Calculated properties

Q: What does PET-OMat-S (machine-learned potential) give for ReLaRb2N4 (space group I-4) (remark: doubtful: it relaxed to a cell whose proportions differ from the given one's by over 8%)?
A: The wavenumber of the lowest-lying optical phonon at the Brillouin zone centre (negative if imaginary) is -37.09 cm^-1.

Task: estimate the r2SCAN meta-GGA result for Cu2PtCa2 (space group Immm).
Answer: C11 140 GPa, C12 79.8 GPa, C13 34.6 GPa, C22 127 GPa, C23 41.8 GPa and C33 90.0 GPa

Task: estimate the r2SCAN+rVV10 result for Im-3 IrP3(110) on I-42d CuInS2(110).
Answer: work of separation per unit area 1.61 J m-2, shortest interfacial contact distance 2.26 Å and interface dipole barrier -0.66 eV

Q: What does r2SCAN with HSE06 band edges give for a V_Ag center in AgIrS2O8 (space group C2/m) (remark: further charges may be stable)?
A: The unpaired electron count at charge 0 is 1 and the unpaired electron count at charge -1 is 0.00.

Task: estimate the r2SCAN meta-GGA result for Bi2VSc6 (space group P-62m).
Answer: mean interband ε″ (800–2500 nm) 23

Measurements on InAgO2 (3-layer polytype, R-3m) find a smallest direct gap of 3.0 eV (powder, diffuse reflectance).
Q: What does HSEsol give for 2H-InAgO2 (space group P63/mmc)?
A: The theoretical lowest direct band-gap energy E_dir is 2.486 eV.

Experimentally, RbHSO4 (P21/c) has a refractive index of 1.473 (at 589 nm, only one index listed).
Q: What does r2SCAN meta-GGA give for RbHSO4 (space group P21/c)?
A: The clamped-ion dielectric permittivity ε(∞) is 2.21, the ε_ion is 3.27, the refractive index is 1.49, the double refraction is 0.049, the sub-bandgap reflectance is 0.038 and the electronic part of the polarisability (αel) is 7.06 Å³ per formula unit.

Q: What does DFT (PBEsol) give for Pb2CaTe3 (space group I4/mmm) (remark: doubtful)?
A: The hole effective mass mh* harmonically averaged over directions is 0.139 mₑ.

Q: What does r2SCAN meta-GGA give for the (100) face of LaCN2F (space group Cmcm) (LaCN2F termination above LaCN2F, from the bulk band edges)?
A: The valence band maximum below the vacuum level is 4.97 eV.

Task: estimate the LAK result for ZrOSe (space group P4/nmm).
Answer: theoretical lowest direct band-gap energy E_dir 1.273 eV

Task: estimate the r2SCAN meta-GGA result for Gd2Re2C3 (space group C2/m).
Answer: Drude plasma energy ħΩ_p 2.59 eV, root-mean-square Fermi velocity 3.17 ×10⁵ m/s, electrical resistivity times electron MFP 27.2 ×10⁻¹⁶ Ω m², minimum unscreened plasma frequency 1.81 eV, maximum plasma energy ħω_p 3.32 eV and ρ × λ (best axis) 20.1 ×10⁻¹⁶ Ω m²

Q: What does r2SCAN meta-GGA give for Ga2Pd2Mg (space group C2/c)?
A: The principal EFG component Vzz at the Mg site is -1.39 ×10²¹ V/m², the ηQ(Mg) is 0.14, the Mg NQCC (absolute value) is 6.70 MHz, the position of the highest-frequency peak in the magnesium NQR spectrum is 2.00 MHz, the principal EFG component Vzz at the Pd site is -7.05 ×10²¹ V/m² and the ηQ(Pd) is 0.89.